DFT results

Calculations on VCuZn2 (space group P4/mmm, No. 123) with r2SCAN yield a (ρλ)_max (worst transport axis) of 19.2 ×10⁻¹⁶ Ω m².

Calculations on the W2Se3S(0001) surface (space group P6_3/mmc, No. 194) with r2SCAN+rVV10 yield an E_vac − E_VBM of 5.3 eV.

Calculations on CrRuRh6 (space group P4/mmm) with r2SCAN yield a principal component of the electric field gradient at the chromium site of -0.65 ×10²¹ V/m², a quadrupole asymmetry parameter for chromium of 0.00, a Cr quadrupolar coupling magnitude of 2.35 MHz, a maximum chromium nuclear quadrupole resonance (NQR) frequency of 1.18 MHz, a principal component of the electric field gradient at the ruthenium site of 2.11 ×10²¹ V/m² and a quadrupole asymmetry parameter for ruthenium of 0.00.

Calculations on Ta2Rh2GaSb (space group I-42d) with r2SCAN yield a CBM effective mass of 0.35 mₑ.

Calculations on the point defect N_O in Sr3InRhO6 (space group R-3c, No. 167) (at the allowed chemical potentials that minimize its formation energy) with r2SCAN with HSE06 band edges yield an E_f(q = +1, EF = E_VBM) of 3.79 eV, an E_f(q = 0, EF = E_VBM) of 2.88 eV and an E_f(q = -1, EF = E_VBM) of 4.63 eV.

With r2SCAN, we obtain for Sc2Ga8Al (space group P4/mmm, No. 123) a partial DOS of Sc 3d states at EF per eV and Sc atom of 0.47, a partial DOS of Ga 4s states at EF per eV and Ga atom of 0.058, a partial DOS of Ga 4p states at EF per eV and Ga atom of 0.19 and a partial DOS of Al 3p states at EF per eV and Al atom of 0.11.

Calculations on Ti2Bi (space group I4/mmm, No. 139) with r2SCAN+rVV10 yield a K0 of 80 GPa.

With r2SCAN, we obtain for KCuCl2 (space group I-42d, No. 122) (-0.75% biaxial strain parallel to (001)) a mean atomic volume of 24 Å³/atom.

With r2SCAN, we obtain for SrCuPdF6 (space group P312, No. 149) a mean atomic volume of 15 Å³/atom.

Calculations on TaZn (space group Cmme, No. 67) with r2SCAN yield a (ρλ)_max (worst transport axis) of 28.1 ×10⁻¹⁶ Ω m².

With r2SCAN, we obtain for strontium titanate (space group Imma, No. 74) a mean atomic volume of 12 Å³/atom. When SrTiO3 (Pm-3m) is measured, the volume is 11.91 Å³/atom (diffraction).

Calculations on starovaite (KCu5V3O13) with HSE06 yield a calculated band gap of 3.3 eV.